Simulation summary

O4SiZn2 phase II by HSE06 hybrid DFT -> E_form -2.2 eV/atom [experiment: O4SiZn2 (R-3): formation enthalpy -1636.7 kJ/mol (298 K)]
CuLaTe2 in P21/c by DD-r²SCANH with spin-orbit coupling -> DD-r2SCANH minimum direct gap minus fundamental gap 0.00 eV
ordered W0.75Mo0.25Ge0.5Si1.5 in C2/m, neutral silicon vacancy (V(Si)) (next to 3 Ge, 2 Si and 5 W), 36-atom cell by PBEsol+DMFT -> largest lasting magnetic moment of any d shell in the paramagnetic regime 0.099 μ_B, largest instantaneous d-shell moment m_inst 1.684 μ_B
AgCu in P4/mmm by mBEEF -> volume 14 Å^3/atom
Na3Sr(O2)4 in Fmmm by HSE06 hybrid DFT -> calculated bandgap 0.0 eV
CeLi3Sb2 in P-3m1, Mössbauer signal from 121Sb nuclei by r2SCAN meta-GGA -> Sb isomer shift relative to InSb 1.50 mm/s, electric quadrupole interaction parameter eQV_zz for antimony -0.72 mm/s, electric field gradient Vzz at Sb 1.64 ×10²¹ V/m², EFG asymmetry (Sb) 0.02
Ni2Sc2Sn in Immm by r2SCAN meta-GGA -> second-order elastic constant C11 190 GPa, second-order elastic constant C12 110 GPa, second-order elastic constant C13 83.8 GPa, second-order elastic constant C22 173 GPa, second-order elastic constant C23 82.9 GPa, second-order elastic constant C33 136 GPa
AuLiSb in F-43m by r2SCAN meta-GGA -> ρ_calc 8.33 g/cm3, formation energy with respect to competing phases 159 meV per atom, DOS at EF 0.41 per eV per atom
Po6Rb2U3 in C2/m by r²SCAN+rVV10 -> mean net atomic charge of Rb from Bader analysis 0.78 e, mean net atomic charge of U from Bader analysis 1.64 e, mean net atomic charge of Po from Bader analysis -1.08 e
O2Si in Pnnm by r2SCAN meta-GGA -> electric field gradient Vzz at Si -0.49 ×10²¹ V/m², EFG asymmetry (Si) 0.95
Cu(111) [Fm-3m] with a Pt2B(0001) [P63/mmc] overlayer, coincidence cell 2 by r²SCAN+rVV10 -> ideal work of separation (W_sep) 3.69 J/m2, minimum distance across the interface d_min 2.46 Å, ΔΦ (Pt2B relative to Cu) 0.513 eV
spinel Co3O4 by AM05 -> shear modulus of a randomly oriented polycrystal 81.5 GPa, E_iso 218 GPa, Poisson's ratio of a randomly oriented polycrystal 0.339, elastic constant C11 328 GPa, elastic constant C12 174 GPa, elastic constant C13 174 GPa [experiment: shear modulus 83.7 GPa (polycrystal, 295 K, resonant ultrasound spectroscopy), Young's modulus 219 GPa (polycrystal, 295 K, resonant ultrasound spectroscopy), Poisson's ratio 0.308 (polycrystal, 295 K, resonant ultrasound spectroscopy)]